Simulation summary

Crystal & Space group & Theory & Remark & Result & measured \\
\hline
BeCd2Se3 & No. 119 & DFT-PBEsol & doubtful & one-third of the trace of the high-frequency dielectric tensor 7.421; zero-frequency electronic refractive index (directional average) 2.724 & - \\
FeSb2 & Pnnm & DFT-PBE & - & average volume per atom 20.3 Å³/atom & volume = 20.32 Å³/atom (diffraction) \\